Measured properties

SrCl2 (C1 (fluorite or antifluorite type), Fm-3m, Z = 4) by measurement -> unit-cell volume 340.1 Å³
DyMn2 (C15 Cu2Mg type, Fd-3m, Z = 8) by measurement -> unit-cell volume 432.8 Å³
Ca3Co2O6 (K4CdCl6 type, R-3c, hexagonal axes, 66 atoms per cell) by measurement -> unit-cell volume 741.1 Å³
Li6CoO4 (P42/nmc, Z = 2, powder X-ray diffraction) by measurement -> unit-cell volume 198.7 Å³
C8H2Br2O3 (P-1, 30 atoms per cell, 297 K, diffraction) by measurement -> unit-cell volume 429.7 Å³
Bi2O3 (P-421c, Z = 4, diffraction) by measurement -> unit-cell volume 338.1 Å³
CsI (Pm-3m, Z = 1, diffraction) by measurement -> unit-cell volume 95.24 Å³
K2PdCl4 (P4/mmm, Z = 1, diffraction) by measurement -> unit-cell volume 201.4 Å³
Rb2Cr4O13 (P21/c, Z = 4, diffraction) by measurement -> unit-cell volume 1289 Å³
Sr3ScB3O9 (R-3, hexagonal axes, Z = 6, diffraction) by measurement -> unit-cell volume 1171 Å³
Rh17Ge22 (Rh17Ge22 type, tetragonal, I-42d, 156 atoms per cell) by measurement -> unit-cell volume 2460 Å³
Cs2NaCeBr6 (cubic elpasolite (K2NaAlF6 type), Fm-3m, Z = 4) by measurement -> unit-cell volume 1522 Å³